When Na6PoO5 (I4mm) is calculated with HSE, the theoretical band gap Eg is 3.08 eV.
When Tl3YU2Se6 (C2/m, #12) is calculated with HSE, the theoretical band gap Eg is 1.45 eV.
We ran r2SCAN+rVV10 on C16H11AgF2N3O2P (P-1, #2) and found that its theoretical band gap Eg is 1.56 eV.
When Ca3MgTe4 (Cmmm, #65) is calculated with HSE, the theoretical band gap Eg is 2.23 eV.
When Ba8SrCa3W4O24 (P-1, #2) is calculated with r²SCAN, the theoretical band gap Eg is 3.34 eV.
We ran r2SCAN+rVV10 on RbSc3Te4 (P63/mmc, #194) and found that its theoretical band gap Eg is 0.00 eV.
We ran GGA-PBEsol on BaCa2GaO4F (I4/mcm) (on the lattice of BaSr2GaO4F) and found that its theoretical band gap Eg is 3.49 eV.
When ZnAu2F8 (P21/c, #14) is calculated with evGW0, the theoretical band gap Eg is 6.05 eV.
When Ta4V6GaSi (P-3m1, #164) is calculated with GGA-PBEsol, the theoretical band gap Eg is 0.00 eV.
When VBrCl (P3m1, #156) is calculated with HSE06+D3(BJ) (remark: not the ground state), the theoretical band gap Eg is 3.75 eV.
We ran HSE on Nd2HgO4 (C2/m, #12) (remark: 4f levels left out) and found that its theoretical band gap Eg is 3.76 eV.
We ran r²SCAN on Cu2AuAl (P4/mmm, #123) and found that its theoretical band gap Eg is 0.00 eV.
We ran GW (G0W0 from r2SCAN) on potassium fluoroselenite (P21/m, #11) and found that its theoretical band gap Eg is 6.89 eV.
When Be4MgTe5 (I-4m2) is calculated with PBEsol0, the theoretical band gap Eg is 3.32 eV.
We ran r²SCAN on YPtAl4Ge2 (R-3m, #166) and found that its theoretical band gap Eg is 0.00 eV.
When CrFeH (Pmma) (+1.5% biaxial strain in the (100) plane, other dimensions held) is calculated with GAM, the theoretical band gap Eg is 0.00 eV.
When RbBi2Br7 (P-1, #2) is calculated with HSE, the theoretical band gap Eg is 3.70 eV.
We ran DD-PBE0 on ZrPt3S8 (P-3m1, #164) and found that its theoretical band gap Eg is 1.22 eV.
We ran HISS on the (110) surface of Y2ScZn (P4mm, #99) (9.7 Å thick) and found that its theoretical band gap Eg is 0.00 eV.
We ran r2SCAN+rVV10 on Tl2MnSb2S6 (C2/m, #12) and found that its theoretical band gap Eg is 0.00 eV.
When LaTi2O5 (Pmmn, #59) is calculated with HSE, the theoretical band gap Eg is 0.56 eV.
We ran HSE on Tl2MnFeCl6 (C2/m, #12) and found that its theoretical band gap Eg is 3.47 eV.
We ran r²SCAN on sodium niobium oxide (R3c, #161) and found that its theoretical band gap Eg is 3.33 eV. In experiments on NaNbO3 (Pbcm), the optical gap is 3.5 eV (at an unstated temperature, by electron energy-loss spectroscopy, on a polycrystal).
When Ho2Hf2O7 (Fd-3m, #227) is calculated with HSE (remark: 4f levels left out), the theoretical band gap Eg is 4.56 eV.
When GeI3 (R-3) (-3% biaxial strain in the (10-10) plane) is calculated with evGW0@r2SCAN, the theoretical band gap Eg is 3.99 eV.
When Ca2MgPtAl3Ge2 (Amm2, #38) is calculated with r²SCAN, the theoretical band gap Eg is 0.00 eV.
We ran MS1 on AlSBr (P21/m, #11) (constrained to the AlSCl lattice) and found that its theoretical band gap Eg is 3.38 eV.
We ran HSE on orthorhombic barium silicide (Pnma, #62) (under an applied pressure of 6 GPa) and found that its theoretical band gap Eg is 1.08 eV. When BaSi2 (orthorhombic BaSi2 type, Pnma) at ambient pressure is measured, the band gap is 1.3 eV (300 K, indirect).
When MgZr3 (I4/mmm, #139) ((001) in-plane biaxial strain of +1.5%, no out-of-plane cell relaxation) is calculated with r2SCAN+D3(BJ), the theoretical band gap Eg is 0.00 eV.
We ran HSE on LaAuAl5 (P4/mmm) and found that its theoretical band gap Eg is 0.00 eV.
We ran HSE on SrSc2TiO6 (P-3m1, #164) (constrained to the SrSc2HfO6 lattice) and found that its theoretical band gap Eg is 3.11 eV.
We ran TASK on Ti2Sn3O10 (P-421m, #113) and found that its theoretical band gap Eg is 2.90 eV.